Simulation summary

Ag2AsTeS4 in P1; r2SCAN+rVV10; states at Fermi level with spin-orbit coupling 0.24 per eV per atom
TlBF4 in Pnma; DFT-r2SCAN; bulk over shear modulus 3.80; longitudinal sound speed 2.38 km/s; transverse sound speed 1.05 km/s; mean sound speed 1.18 km/s; Debye temperature 142 K; minimum lattice thermal conductivity 0.40 W/(m K)
K3Lu(PO4)2 in P21/m; DFT-r2SCAN; formation energy -2.80 eV per atom
SrZn3 in Pmmn; DFT-r2SCAN; density of states within about 0.2 eV of the Fermi level 0.388 states/eV per atom
anatase (TiO2), shear strain of +4.5% between the [001] and [100] directions; DFT-HSE06; computed smallest direct gap 3.977 eV [observed: unstrained TiO2 (anatase, I41/amd): smallest direct gap 3.5 eV]
Y3Rh9Sn3Si2 in P-62m, electrons; r2SCAN with spin–orbit coupling (remark: The undoped crystal's own electrons and holes change the coefficient by 10 μV/K or more up to 10²¹ per cm³ at 300 K, up to 10²¹ at 600 K and up to 10²¹ at 900 K, and the second set's often at heavier doping and lower temperature too. Those values hang on the overlap, and on giving electrons and holes the same relaxation time. HSE06 gives these bands no gap); Seebeck coefficient at 300 K (doping 1e+18 per cm³) -7 μV/K; Seebeck coefficient at 300 K (doping 1e+19 per cm³) -7 μV/K; Seebeck coefficient at 300 K (doping 1e+20 per cm³) -9 μV/K; Seebeck coefficient at 300 K (doping 1e+21 per cm³) -19 μV/K
Ti3Fe2Zn in P4/mmm; DFT-r2SCAN; magnetisation 0.041 T; spin polarisation at Fermi level 12 %
TlBiSe2 in R-3m; r2SCAN and r2SCAN+rVV10; highest polar longitudinal frequency 160 cm-1
Ba2CuWO6 in I4/mmm; DFT-r2SCAN; distance to the next valence band of its spin 0.25 eV
Cu2Te2O5Br2 in P-4; r2SCAN+U; volume 18.1 Å³ per atom [observed: volume 17.80 Å³/atom (diffraction)]
CdIn4Sb4S in Cm; r2SCAN+rVV10; density 5.55 g/cm³; energy above competing phases 35 meV/atom; cohesive energy 2.90 eV/atom
RbLiGeF6 in P312; r2SCAN shifted to the HSE06 gap; onset of direct absorption at 1 per μm 9.10 eV; computed onset above band gap 0.39 eV; onset of direct absorption at 10 per μm 9.48 eV; direct absorption at 589 nm 0.00 per μm; efficiency of an ideal solar cell 0.5 μm thick by direct absorption 0.0 %